Computed values

Calculations on chromium tantalate [#12] with r2SCAN+U yield a shear modulus of 77.6 GPa, a Young's modulus of 205 GPa, a Poisson ratio of 0.32, a density of 6.58 g/cm³, a hydrostatic bulk modulus of 189 GPa and a universal anisotropy index of 1.1. Measurements on CrTaO4 (alloy, P42/mnm) find a shear modulus of 107 GPa, a Young's modulus of 268 GPa and a bulk modulus of 181 GPa. Calculations on barium bismuth vanadium oxide (Ba3Bi2V3O14) [#2] with r2SCAN meta-GGA yield a shear modulus of 24 GPa and a Young's modulus of 60 GPa. Calculations on La3Co2Sn3 intermetallic [#12] with r2SCAN meta-GGA yield a shear modulus of 30.4 GPa, a Young's modulus of 78.6 GPa, a Poisson ratio of 0.29, a density of 7.45 g/cm³, a hydrostatic bulk modulus of 59.7 GPa and a universal anisotropy index of 1.5. With r2SCAN+rVV10, we obtain for aluminum arsenide a shear modulus of 45 GPa and a Young's modulus of 112 GPa. In experiments on it, the shear modulus is 44 GPa and the Young's modulus is 116 GPa. Calculations on manganese tetraboride [#194] with r2SCAN meta-GGA yield a shear modulus of 225 GPa and a Young's modulus of 529 GPa. Calculations on GeAsTe3 [#11] with r2SCAN+rVV10 yield a shear modulus of 16 GPa and a Young's modulus of 41 GPa. Calculations on Sr2CuAsN [#11] with r2SCAN meta-GGA yield a shear modulus of 32.1 GPa, a Young's modulus of 81.8 GPa, a Poisson ratio of 0.27, a density of 4.96 g/cm³, a hydrostatic bulk modulus of 59.6 GPa and a universal anisotropy index of 0.12. With r2SCAN+rVV10, we obtain for Ag2GeTe2S [#36] a shear modulus of 13 GPa and a Young's modulus of 35 GPa. With r2SCAN meta-GGA, we obtain for barium gold germanide (Ba2Au3Ge) [#25] a shear modulus of 18.1 GPa, a Young's modulus of 48.6 GPa, a Poisson ratio of 0.34, a density of 9.21 g/cm³, a hydrostatic bulk modulus of 46.4 GPa and a universal anisotropy index of 0.86. With r2SCAN+U, we obtain for Ba4Mn3O7(BO3) [Amm2] a shear modulus of 59.5 GPa, a Young's modulus of 153 GPa, a Poisson ratio of 0.28, a density of 5.82 g/cm³, a hydrostatic bulk modulus of 116 GPa and a universal anisotropy index of 0.10. Calculations on nickel scandium fluoride (NiScF5) [#15] with r2SCAN+U yield a shear modulus of 44.1 GPa, a Young's modulus of 117 GPa, a Poisson ratio of 0.32, a density of 3.69 g/cm³, a hydrostatic bulk modulus of 108 GPa and a universal anisotropy index of 2.6. Calculations on La2Mg4RuAg intermetallic [#38] with r2SCAN meta-GGA yield a shear modulus of 22.7 GPa, a Young's modulus of 58.6 GPa, a Poisson ratio of 0.29, a density of 4.97 g/cm³, a hydrostatic bulk modulus of 47.0 GPa and a universal anisotropy index of 0.94. Calculations on TaCoNi2 intermetallic [#59] with r2SCAN meta-GGA yield a shear modulus of 99 GPa and a Young's modulus of 261 GPa. With r2SCAN meta-GGA, we obtain for Ba2AgAl7 intermetallic [#115] a shear modulus of 32.0 GPa, a Young's modulus of 80.4 GPa, a Poisson ratio of 0.26, a density of 4.02 g/cm³, a hydrostatic bulk modulus of 54.6 GPa and a universal anisotropy index of 0.22. Calculations on LaNiO2 [P4/mmm] with r2SCAN+U yield a shear modulus of 72 GPa and a Young's modulus of 187 GPa. With r2SCAN meta-GGA, we obtain for BaAgB9O15 [#161] a shear modulus of 18.7 GPa, a Young's modulus of 50.8 GPa, a Poisson ratio of 0.36, a density of 3.04 g/cm³, a hydrostatic bulk modulus of 58.4 GPa and a universal anisotropy index of 3.4. Calculations on Y2ScTe [Amm2] with r2SCAN+rVV10 yield a shear modulus of 35.6 GPa, a Young's modulus of 89.2 GPa, a Poisson ratio of 0.25, a density of 5.32 g/cm³, a hydrostatic bulk modulus of 59.9 GPa and a universal anisotropy index of 0.61. With r2SCAN+rVV10, we obtain for ZnAl2Te2Se2 [#5] a shear modulus of 25 GPa and a Young's modulus of 62 GPa. With r2SCAN meta-GGA, we obtain for tantalum rhenium carbide (TaRe2C2) [#166] a shear modulus of 224 GPa and a Young's modulus of 561 GPa. With r2SCAN+rVV10, we obtain for lithium indium thorium bromide (LiInThBr6) [#163] a shear modulus of 5.7 GPa, a Young's modulus of 15.3 GPa, a Poisson ratio of 0.34, a density of 4.47 g/cm³, a hydrostatic bulk modulus of 15.3 GPa and a universal anisotropy index of 2.4. Calculations on Ba2CaB6O12 [#148] with r2SCAN+rVV10 yield a shear modulus of 27 GPa and a Young's modulus of 70 GPa. With r2SCAN+U, we obtain for calcium vanadium oxide (CaV5O7) [#4] a shear modulus of 88 GPa and a Young's modulus of 227 GPa. With r2SCAN meta-GGA, we obtain for Heusler YPd2In a shear modulus of 34 GPa and a Young's modulus of 94 GPa. With r2SCAN+U+rVV10, we obtain for Mn(H2SO4)2(HSO4)2 [#14] a shear modulus of 14.5 GPa, a Young's modulus of 35.7 GPa, a Poisson ratio of 0.23, a density of 2.53 g/cm³, a hydrostatic bulk modulus of 19.1 GPa and a universal anisotropy index of 1.4.